Computed values

When Ge4SeTe3 (Cm) (-2.4% biaxial strain in the (001) plane) is calculated with HSE06, the calculated direct band gap is 0.901 eV, the E_strained − E_unstrained is 6.101 meV per atom and the mean biaxial stress (tension positive) is -1.382 GPa.
When monoclinic O6PdRaSe2 (C2/c) is calculated with r2SCAN, the average Bader charge of Ra is 1.74 e, the average Bader charge of Pd is 0.92 e, the average Bader charge of Se is 2.02 e and the average Bader charge of O is -1.12 e.
When monoclinic Al2O3 (P2_1/m) is calculated with r2SCAN, the incompressibility is 124 GPa. In experiments on Al2O3 (phase not stated), the bulk modulus is 251.2 GPa (adiabatic).
We ran r2SCAN on hexagonal GeN2SbTi4 (P-6m2) and found that its V/N is 13.7 A^3/atom.
We ran LDA on monoclinic GaSnTi4 (C2/m) and found that its V/N is 16.3 A^3/atom.
We ran r²SCAN+U and HSE06 on cubic Cr2HgO4 (Fd-3m) and found that its εs is 12.3.
When Nowotny–Juza LiNZn is calculated with HSE06, the calculated direct band gap is 1.913 eV. As measured, LiNZn (F-43m) has a band gap of 1.91 eV (at an unstated temperature).
When ZnGeF6 (R-3) is calculated with a hybrid's calculation of manganese's light (HSE06 ΔSCF on r²SCAN+U's structure, scaled to measurement), the Eem(Mn²⁺) is 2.296 eV.